DFT results

When NaBaH3 (R-3c) is calculated with r²SCAN, the calculated least direct gap is 3.41 eV.
We ran PW91 on AlB2-type scandium diboride and found that its volume is 10.0 Å³/atom. In the lab, ScB2 (P6/mmm) shows a volume of 10.08 Å³/atom (diffraction).
We ran PBEsol on Cs4UO5 (I4/m) and found that its density is 5.54 g/cm³.
We ran HSE06 on YP5 (yttrium pentaphosphide) (P21/m) and found that its calculated least direct gap is 1.36 eV.
When Fe3CoPt2 (P-3m1) is calculated with PBE, the density is 12.67 g/cm³, the energy above competing phases is 148 meV/atom, the cohesive energy is 5.17 eV/atom and the states at Fermi level is 1.49 per eV per atom.
We ran r²SCAN on Na4Cu3MnO10(O2) (P1) and found that its density is 3.04 g/cm³, its cohesive energy is 3.76 eV/atom and its states at Fermi level is 0.24 per eV per atom.
We ran phonons alone in PBEsol, at 300 K on MgIr4Al3 (P4/mmm) and found that its mean free path of electrons at 300 K is 100.1 nm.
We ran r²SCAN on Pd(BF4)F (Cmcm) and found that its volume is 16.3 Å³/atom.
We ran GW (G0W0 from HSE06) on Ne2MoS2 (P3m1) (start: HSE06) and found that its calculated band gap is 2.50 eV.
When KYS2 (R-3m) (+1.5% biaxial strain parallel to (0001)) is calculated with PBEsol, the shear modulus (Hill average) is 29.19 GPa, the Young's modulus (Hill average) is 71.59 GPa, the elastic constant C11 is 91.51 GPa, the elastic constant C12 is 22.82 GPa and the elastic constant C13 is 23.85 GPa.
We ran a learned potential, on a structure that the potential relaxed and DFT didn't on Pd2AuH2 (I4/mmm) and found that its volume by a learned potential, on a structure that it relaxed and DFT didn't is 10.08 Å³ per atom, its formation energy by a learned potential, on a structure that it relaxed and DFT didn't is -0.032 eV per atom and its energy above rivals by a learned potential, on a structure that it relaxed and DFT didn't is 48 meV per atom.
When LiAlSi3O8 (P-4) is calculated with r²SCAN, the magnetic moment is 0.00 μB/atom.
We ran PBEsol on α-quartz SiO2 (P3121) (-2.4% biaxial strain in the (0001) plane) and found that its calculated smallest direct gap is 6.060 eV. Experiment gives unstrained SiO2 (P42/mnm) an optical gap of 8.75 eV (single crystal, 290 K, optical absorption threshold).
When CsAsF6 (cesium hexafluoroarsenate) (R-3) is calculated with GW (G0W0 from r2SCAN), the calculated band gap is 11.35 eV.
When inverse perovskite Sc3InC is calculated with PBE, the bulk modulus is 98 GPa.
When defect chalcopyrite CdGa2S4 (I-4) is calculated with SCAN, the electron effective mass is 0.23 m_e. As measured, it has an electron mass of 0.19 m_e (single crystal, in the basal plane, 10 K, analysis of measured exciton spectra).
We ran PBE on NaCl-type calcium sulfide and found that its volume is 23.5 Å³/atom. In the lab, it shows a volume of 23.03 Å³/atom (diffraction).
We ran r²SCAN on Sc2AsS (P4/mmm) and found that its bulk modulus is 98 GPa.
When ZrSn2S6 (P-31m) is calculated with r2SCAN+rVV10, the formation energy is -0.87 eV/atom.
We ran PET-MAD-S 1.6 (machine-learned potential) on KCuAgI3 (Pmm2) and found that its volume is 33.6 Å³/atom.
We ran r2SCAN+rVV10 on Hg2SnCl6 (R-3) and found that its volume is 26.6 Å³/atom.
When zinc-blende cadmium telluride (F-43m) ((001) in-plane biaxial strain of +2%, no out-of-plane cell relaxation) is calculated with PBEsol, the lowest optical phonon at the zone centre (negative if imaginary) is 131.0 cm⁻¹.
We ran PBE+SOC on rock-salt barium selenide (Fm-3m) (-2% biaxial strain parallel to (001)) and found that its calculated band gap is 1.61 eV. Experiment gives unstrained BaSe (Fm-3m) a band gap of 3.7 eV.
We ran PBE+D3(BJ) on a two-dimensional crystal of W2MoS6 (Cm) (2L) and found that its cleavage energy is 0.56 J/m2.